Compound; Space group; Method; Remark; Result; expt.
NaBaTaReO6; P42/mmc; HSE; -; "maximum on-site magnetic moment 1.28 μ_B; magnetisation μ0M 0.00 T; energy gain of the FM state over the most stable alternative spin configuration -404 meV per magnetic atom"; -
MgCrS2; C2/c; r²SCAN; -; "maximum on-site magnetic moment 3.43 μ_B; magnetisation μ0M 0.00 T; energy gain of the FM state over the most stable alternative spin configuration -36 meV per magnetic atom"; -
Zr₅Co₄Ni; C2/m, #12; r²SCAN; -; "maximum on-site magnetic moment 0.98 μ_B; magnetisation μ0M 0.00 T; modulus of the electron spin polarization P(EF) 0.00 %; energy gain of the FM state over the most stable alternative spin configuration -38 meV per magnetic atom"; -
Mn₂CoGe₂; P6̄m2, #187; r²SCAN; -; "maximum on-site magnetic moment 3.63 μ_B; magnetisation μ0M 0.00 T; modulus of the electron spin polarization P(EF) 0.00 %; energy gain of the FM state over the most stable alternative spin configuration -16 meV per magnetic atom"; -
BiMg₂FeO₆; R3, #146; r2SCAN+rVV10; -; "maximum on-site magnetic moment 3.86 μ_B; magnetisation μ0M 0.00 T; energy gain of the FM state over the most stable alternative spin configuration -2 meV per magnetic atom"; -
HfAl; R-3m; r²SCAN; the magnetic order is undecided; "maximum on-site magnetic moment 0.05 μ_B; magnetisation μ0M 0.01 T; modulus of the electron spin polarization P(EF) 1 %; energy gain of the FM state over the most stable alternative spin configuration 1 meV per magnetic atom"; -
MgFe₂Ni₃Sb₃; Imm2, #44; r²SCAN; the magnetic order is undecided; "maximum on-site magnetic moment 3.35 μ_B; magnetisation μ0M 0.65 T; modulus of the electron spin polarization P(EF) 31 %; energy gain of the FM state over the most stable alternative spin configuration 1 meV per magnetic atom"; -
Ti₅Ge; P2₁/m, #11; r²SCAN; -; "maximum on-site magnetic moment 0.53 μ_B; magnetisation μ0M 0.00 T; modulus of the electron spin polarization P(EF) 0.00 %; energy gain of the FM state over the most stable alternative spin configuration -8 meV per magnetic atom"; -
CrGa₅; P1̄, #2; r²SCAN; -; "maximum on-site magnetic moment 1.56 μ_B; magnetisation μ0M 0.00 T; modulus of the electron spin polarization P(EF) 0.00 %"; -
Au₂RuO₅; C2/m, #12; r²SCAN; -; "maximum on-site magnetic moment 0.61 μ_B; magnetisation μ0M 0.00 T; energy gain of the FM state over the most stable alternative spin configuration -58 meV per magnetic atom"; -
VOSe; C2/m, #12; r2SCAN+rVV10; the magnetic order is undecided; "maximum on-site magnetic moment 1.33 μ_B; magnetisation μ0M 0.25 T; modulus of the electron spin polarization P(EF) 80 %; energy gain of the FM state over the most stable alternative spin configuration 2 meV per magnetic atom"; -
MnCo₂Ni₂Al₅; R3̄m, #166; r²SCAN; -; "maximum on-site magnetic moment 3.24 μ_B; magnetisation μ0M 0.00 T; modulus of the electron spin polarization P(EF) 0.00 %; energy gain of the FM state over the most stable alternative spin configuration -16 meV per magnetic atom"; -
Sc₃Mg₂; Cmcm, #63; r2SCAN+rVV10; the magnetic order is undecided; "maximum on-site magnetic moment 0.27 μ_B; magnetisation μ0M 0.01 T; modulus of the electron spin polarization P(EF) 10 %; energy gain of the FM state over the most stable alternative spin configuration -1.7 meV per magnetic atom"; -
Mn₂CoPo; P4/nmm, #129; r²SCAN; -; "maximum on-site magnetic moment 3.68 μ_B; magnetisation μ0M 1.27 T; modulus of the electron spin polarization P(EF) 100 %; energy gain of the FM state over the most stable alternative spin configuration 9.4 meV per magnetic atom"; -
BaY₃InSi₂; Pmmn, #59; r²SCAN; -; "maximum on-site magnetic moment 0.17 μ_B; magnetisation μ0M 0.00 T; modulus of the electron spin polarization P(EF) 0.00 %; energy gain of the FM state over the most stable alternative spin configuration -16 meV per magnetic atom"; -
CuNiS₂; Cmc2₁, #36; r²SCAN; -; "maximum on-site magnetic moment 0.46 μ_B; magnetisation μ0M 0.00 T; modulus of the electron spin polarization P(EF) 0.00 %; energy gain of the FM state over the most stable alternative spin configuration -13 meV per magnetic atom"; -
(NO2)8Pt(AsF6)7F6; P-1; r2SCAN+rVV10; the magnetic order is undecided; "maximum on-site magnetic moment 0.39 μ_B; magnetisation μ0M 0.01 T; energy gain of the FM state over the most stable alternative spin configuration 0.0 meV per magnetic atom"; -
Mn₂Au₂Te; Cmcm, #63; r2SCAN+rVV10; -; "maximum on-site magnetic moment 4.26 μ_B; magnetisation μ0M 0.00 T; modulus of the electron spin polarization P(EF) 0.00 %; energy gain of the FM state over the most stable alternative spin configuration -15 meV per magnetic atom"; -
Mo₃Fe₄Si₄; Immm, #71; r²SCAN; -; "maximum on-site magnetic moment 2.30 μ_B; magnetisation μ0M 0.00 T; modulus of the electron spin polarization P(EF) 0.00 %; energy gain of the FM state over the most stable alternative spin configuration -36.8 meV per magnetic atom"; -
Mn₃InGaAs₄; Cmmm, #65; r2SCAN+rVV10; -; "maximum on-site magnetic moment 3.45 μ_B; magnetisation μ0M 0.21 T; modulus of the electron spin polarization P(EF) 2 %; energy gain of the FM state over the most stable alternative spin configuration -17 meV per magnetic atom"; -
ZnCrP₂O₇; P2₁/c, #14; r2SCAN+U; the magnetic order is undecided; "maximum on-site magnetic moment 3.12 μ_B; magnetisation μ0M 0.00 T; energy gain of the FM state over the most stable alternative spin configuration 0.0 meV per magnetic atom"; -
CaCo₂P₂; P4/nmm, #129; r²SCAN; the magnetic order is undecided; "maximum on-site magnetic moment 0.71 μ_B; magnetisation μ0M 0.00 T; modulus of the electron spin polarization P(EF) 0.00 %; energy gain of the FM state over the most stable alternative spin configuration 0.0 meV per magnetic atom"; CaCo2P2 (collapsed tetragonal, I4/mmm): ordered moment = 0.32 μB (powder, for Co, neutron diffraction)
LaMnCoSi₂; P4/nmm, #129; r²SCAN; the magnetic order is undecided; "maximum on-site magnetic moment 3.60 μ_B; magnetisation μ0M 0.08 T; modulus of the electron spin polarization P(EF) 12 %; energy gain of the FM state over the most stable alternative spin configuration -106 meV per magnetic atom"; -
CdMnGa₄S₈; P4̄, #81; r2SCAN+rVV10; -; "maximum on-site magnetic moment 4.21 μ_B; magnetisation μ0M 0.00 T; energy gain of the FM state over the most stable alternative spin configuration -5 meV per magnetic atom"; -